Computed values

formula & symmetry & case & functional & remark & result & measured \\
\hline
monoclinic HfTeO$_{5}$ & P2$_{1}$/c & wavelength: 193, thickness: 2000, diameter: 80, bias: 5, gap: HSE06, bands: semilocal & HSE06, with r2SCAN's spin-orbit correction & - & computed absorber energy bandgap (E$_{g}$) in the photodiode 4.16 eV & - \\
tetragonal YSeS & I4/mmm & - & DFT (r2SCAN) & - & computed energy gap 0.00 eV & - \\
rhombohedral Bi$_{10}$Se$_{3}$(10$\bar{1}$1) surface & R$\bar{3}$m & terminated by Se over Bi and Bi & r2SCAN+rVV10 & - & mean in-plane tensile surface stress 0.7 N/m & - \\
monoclinic PtGeS$_{3}$ & C2/m & - & r2SCAN+rVV10 & - & hole mass 14° off the ab-plane normal 0.96 m₀; m$_{h}$* along b 1.0 m₀; m* of holes at 14° from the a-axis 1.5 m₀ & - \\
pyrophanite (manganese(II) titanate) & R$\bar{3}$ & - & r2SCAN+U & - & B$_{0}$ 176 GPa & bulk modulus = 170 GPa \\
triclinic C$_{7}$H$_{12}$N$_{6}$ & P$\bar{1}$ & - & r2SCAN+rVV10 & - & single-crystal elastic constant C11 46.1 GPa; single-crystal elastic constant C12 14.6 GPa; single-crystal elastic constant C13 17.9 GPa; single-crystal elastic constant C22 21.9 GPa; single-crystal elastic constant C23 15.4 GPa; single-crystal elastic constant C33 51.6 GPa & - \\
rhombohedral PaKSb$_{2}$ & R$\bar{3}$m & - & r2SCAN+rVV10 shifted to the HSE06 gap & - & index of refraction at 589 nm for light polarized perpendicular to the c-axis 3.01; refractive index at 589 nm for light polarized along c 3.23 & - \\
rhombohedral MoS$_{2}$(0001) on SrSi$_{6}$N$_{8}$(010) & - & - & r2SCAN+rVV10 & - & work per unit area to separate the interface into two free surfaces 0.30 J/m2; minimum atom–atom distance between film and substrate 3.10 angstrom; potential step due to the interface dipole 0.07 eV & - \\
tetragonal Zn$_{2}$Ag$_{2}$Sc$_{3}$ & I4mm & - & DFT (r2SCAN) & - & E$_{form}$ -0.31 eV atom⁻¹ & - \\
orthorhombic Ni$_{7}$PtCoFe$_{3}$ & Pmm2 & - & DFT (r2SCAN) & - & E$_{form}$ -0.16 eV atom⁻¹ & - \\
quadruple perovskite Ru$_{4}$Cu$_{3}$NaO$_{12}$ & - & - & r2SCAN+U & - & absorptive part of the interband relative permittivity at 0.5 eV 26; absorptive part of the interband relative permittivity at 0.75 eV 7.3; absorptive part of the interband relative permittivity at 1 eV 2.0; absorptive part of the interband relative permittivity at 1.25 eV 1.2; absorptive part of the interband relative permittivity at 1.5 eV 1.6; absorptive part of the interband relative permittivity at 2 eV 6.7 & - \\
monoclinic CrLi$_{4}$SbO$_{6}$ & C2 & - & r2SCAN+U & - & energy above the ground-state hull 0.0 meV/atom; mass density 4.50 g/cm3; SOC-corrected formation energy -2.212 eV atom⁻¹ & - \\
cubic ZnS(100) on tetragonal ZrO$_{2}$(100) & - & - & r2SCAN+rVV10 with HSE06 band edges & - & ΔE$_{v}$ (ZnS relative to ZrO$_{2}$) 2.15 eV; ΔE$_{c}$ (ZnS relative to ZrO$_{2}$) -0.14 eV & - \\
MnRh4Al3 & Pmmm & - & DFT (r2SCAN) & - & single-crystal elastic constant C11 348 GPa; single-crystal elastic constant C12 132 GPa; single-crystal elastic constant C13 135 GPa; single-crystal elastic constant C22 354 GPa; single-crystal elastic constant C23 119 GPa; single-crystal elastic constant C33 361 GPa & - \\
Ti3Mg2 & R-3m & - & PET-OMat-S (machine-learned potential) & without LO-TO splitting & highest-frequency Γ mode without LO–TO splitting 297 1/cm & - \\
monoclinic ScMnLa$_{2}$Se$_{6}$ & P2$_{1}$/c & - & hybrid DFT (HSE06) & - & computed smallest direct band-gap energy E$_{g}$,dir 0.17 eV & - \\